Simulation summary

SrB2C2(2 0 1) (space group P4/mbm, no. 127); r²SCAN; surface ionisation energy: 3.57 eV
Ba2IrO5(1 0 0) (space group Pnma, no. 62), Ba (out of BaIr) termination above 2 O, O, Ir (out of BaIr) and BaO, from the bulk band edges; r²SCAN; surface ionisation energy: 4.55 eV
ScPS4, neutral S vacancy (site 2 of 4) in a sheet, 36-atom cell; BEEF-vdW (remark: doubtful); ionisation energy: 6.33 eV
CsP7(1 0 0) (space group Pbcm, no. 57), P termination above 2 P, from the bulk band edges; HSE06; surface ionisation energy: 4.50 eV
pyrite-type SnO2 (space group Pa-3), (110) surface, ending in O over Sn2O2, from the bulk band edges; HSE06; surface ionisation energy: 8.30 eV [observed: SnO2 (rutile, P42/mnm): surface ionisation energy 8.5 eV]
Zr6O11(0 1 0) (space group Pmm2, no. 25), Zr3O5 termination above Zr3O6, from the bulk band edges; HSE06; surface ionisation energy: 3.23 eV
GaIrS (space group Pmn21), (110) surface, ending in GaS over Ir, from the bulk band edges; r²SCAN; surface ionisation energy: 5.22 eV
Sr2YNbO6 (space group P21/c), (10-1) surface, ending in O over O and O, from the bulk band edges; r²SCAN; surface ionisation energy: 6.12 eV
BaMgMnF7(1 2 -1) (space group P21/c, no. 14), half a layer of F termination above half a layer of F and F, from the bulk band edges; HSE06; surface ionisation energy: 8.60 eV
Mg(ClO4)2 (space group P21/c), (010) surface, ending in O over Cl and O, from the bulk band edges; r²SCAN; surface ionisation energy: 9.98 eV
chalcopyrite InGaP2 (space group I-42d), (101) surface, ending in half a plane of P over In, from the bulk band edges; r²SCAN; surface ionisation energy: 5.08 eV
Ca4Ru2O9 (space group P21/c), (100) surface, ending in half a plane of Ca over O and CaO, from the bulk band edges; HSE06; surface ionisation energy: 3.87 eV
RBBF (RbBe2(BO3)F2) (space group R32, no. 155), (0001) slab; r²SCAN; surface ionisation energy: 5.81 eV
manganese bismuth telluride (Bi2MnTe4) (space group R-3m, no. 166), (0001) slab, Te termination above Bi, from the bulk band edges; r²SCAN+rVV10; surface ionisation energy: 4.94 eV
In3CrF6 (space group R-3), (01-12) surface, ending in In over F, from the bulk band edges; r²SCAN+U; surface ionisation energy: 4.84 eV
Cs2MgI4(1 0 0) (space group I4/mmm, no. 139), d_slab = 14.5 Å; LDA; surface ionisation energy: 5.31 eV